DFT results

* WOF4 (I4/m): r²SCAN+U+rVV10 average volume per atom 16 Å3/atom [measured: WOF4 (C2/m): volume 14.86 Å³/atom (diffraction)]
* Y$_{3}$SbO$_{7}$ (P$\bar{1}$, #2), 300 K: r²SCAN third- to second-order force ratio F$_{3}$/F$_{2}$ in percent at classical thermal displacements 14, four-phonon share of heat-carrying phonon scattering in per cent 11, percent of lattice heat conduction due to interband phonon tunneling 12
* BWO (Aea2, #41), pressurized to 2 GPa: GGA-PBEsol average volume per atom 13 Å3/atom [measured: Bi2WO6 (Pca21) at ambient pressure: volume 13.53 Å³/atom (296 K, diffraction)]
* Na$_{2}$AgF$_{6}$ (P2$_{1}$/c, #14): r²SCAN shifted to the HSE06 gap computed offset of the absorption onset above the band gap 0.31 eV, direct absorption onset at α = 10 μm⁻¹ 3.86 eV, linear absorption coefficient (direct transitions, 589 nm) 0.00 per μm, ideal solar cell efficiency for a 0.5 μm thick absorber with direct absorption only 4.1 %
* Sc$_{3}$CuO (P4/mbm, #127), (100) slab, top layer Sc, then ScCuO: r²SCAN average surface stress (f$_{xx}$ + f$_{yy}$)/2 (positive in tension) 1.2 N/m
* Na$_{2}$NiSi$_{4}$O$_{10}$ (P$\bar{1}$, #2): r²SCAN+U E_above_hull 7 meV atom⁻¹, density 2.92 g/cm^3
* LaYCu2Ni2 (P-3m1): OFR2 (remark: doubtful: it includes the strain energy of another functional's geometry) ΔE$_{f}$ -0.3 eV atom⁻¹
* LaSc$_{5}$In$_{4}$ (P4/mmm, #123): r²SCAN number of electrons in occupied 5d states per La atom 2.7, E$_{F}$-referenced center of mass of the occupied La 5d partial DOS -1.16 eV, number of electrons in occupied 4f states per La atom 0.1, E$_{F}$-referenced center of mass of the occupied La 4f partial DOS -0.64 eV, number of electrons in occupied 3d states per Sc atom 1.8, E$_{F}$-referenced center of mass of the occupied Sc 3d partial DOS -1.35 eV
* MgCu$_{4}$Sb$_{2}$ (P4$_{2}$/mnm, #136): r²SCAN avg. Bader charge (Mg) 1.60 e, avg. Bader charge (Cu) -0.08 e, avg. Bader charge (Sb) -0.63 e
* Mg$_{7}$S$_{3}$SeTe$_{3}$ (R3m, #160): r²SCAN+D4 computed energy gap 1.9 eV
* bromine(I) fluoride (P2$_{1}$2$_{1}$2$_{1}$, #19): r²SCAN+rVV10 E_above_hull 36 meV atom⁻¹, cohesive energy (E$_{coh}$) 1.79 eV atom⁻¹, density 3.75 g/cm^3
* Rh$_{4}$Co (I4/m, #87): r²SCAN (remark: without LO-TO splitting) highest-frequency Γ mode without LO–TO splitting 231 cm⁻¹